- rutile-type magnesium hydride: DFT (PBEsol) lattice parameter a 4.472 Å, c 3.007 Å, theoretical density 1.454 g/cc, average nearest-neighbor distance 1.925 Å, shortest Mg–neighbor distance in the first coordination shell 1.925 Å, longest Mg–neighbour distance in the first coordination sphere 1.947 Å; vs expt.: a = 4.501, c = 3.01 Å (α, rutile), density 1.4 g/cm³
- BaAlSiH in #156, -0.8% uniaxial strain along [0001]: DFT (PBEsol) lattice parameter a 4.306 Å, c 5.041 Å, theoretical density 3.967 g/cc, average nearest-neighbor distance 2.140 Å, shortest Si–neighbor distance in the first coordination shell 2.514 Å, longest Si–neighbour distance in the first coordination sphere 2.514 Å; vs expt.: unstrained BaAlSiH (P3m1): a = 4.309 Å (powder)
- HfZrC<sub>2</sub> in #141: DFT (PBEsol) lattice parameter a 4.638 Å, c 9.276 Å, theoretical density 9.779 g/cc, average nearest-neighbor distance 2.309 Å
- ZrVC2 in P4/mmm: DFT (PBEsol) lattice parameter a 3.145 Å, c 4.377 Å, theoretical density 6.376 g/cc, average nearest-neighbor distance 2.189 Å
- ε-FeSi in P213, at 1.5 GPa: DFT (PBEsol) lattice parameter a 4.397 Å, theoretical density 6.558 g/cc, average nearest-neighbor distance 2.257 Å, shortest Fe–neighbor distance in the first coordination shell 2.257 Å, longest Fe–neighbour distance in the first coordination sphere 2.697 Å, relative change in volume ΔV/V<sub>0</sub> -0.609 %; vs expt.: FeSi (P213) at ambient pressure: density 6.1 g/cm³ (300 K); FeSi (cubic, P213) at ambient pressure: a = 4.49 Å
- HfTa<sub>2</sub>Si<sub>6</sub> in #21: r2SCAN meta-GGA lattice parameter a 4.846 Å, cell parameter along the b axis 8.333 Å, c 6.637 Å, theoretical density 8.785 g/cc, average nearest-neighbor distance 2.587 Å, shortest nearest-neighbor distance 2.559 Å
- cubic Laves phase SrRh<sub>2</sub>: r2SCAN meta-GGA lattice parameter a 7.690 Å, theoretical density 8.571 g/cc, average nearest-neighbor distance 2.875 Å; vs expt.: a = 7.695 Å (MgCu2 type, sintered under argon), density 8.605 g/cm³ (Cu2Mg type (C15))
- rock-salt SrO in Fm-3m: DFT (PBEsol) lattice parameter a 5.123 Å, theoretical density 5.119 g/cc, average nearest-neighbor distance 2.561 Å, shortest Sr–neighbor distance in the first coordination shell 2.561 Å, longest Sr–neighbour distance in the first coordination sphere 2.561 Å; vs expt.: a = 5.16 Å (powder, X-ray diffraction), density 5.1 g/cm³ (cubic, 298 K)
- Li<sub>2</sub>PbIn in #123: DFT (PBE) lattice parameter a 4.927 Å, c 3.504 Å
- bcc molybdenum: DFT (PBEsol) lattice parameter a 3.132 Å, theoretical density 10.38 g/cc, average nearest-neighbor distance 2.712 Å, average bond length from Mo to its 8 closest atoms 2.712 Å; vs expt.: a = 3.147 Å (bcc, 293 K), density 10.2 g/cm³ (bc cubic, 293 K)
- magnesium germanium nitride in #166: DFT (PBEsol) lattice parameter a 2.964 Å, c 14.91 Å, theoretical density 5.487 g/cc, average nearest-neighbor distance 2.079 Å; vs expt.: MgGeN2 (Pna21): density 4.41 g/cm³ (X-ray density, X-ray powder diffraction)
- hexagonal diamond Si in P63/mmc: r2SCAN meta-GGA lattice parameter a 3.829 Å, c 6.336 Å, theoretical density 2.318 g/cc, average nearest-neighbor distance 2.351 Å, minimum distance from Si to any other atom 2.351 Å; vs expt.: a = 3.8, c = 6.28 Å (δ-Si, α-La type, decompressed from β-Si); Si (Fd-3m): density 2328 kg/m³ (300 K, n-type)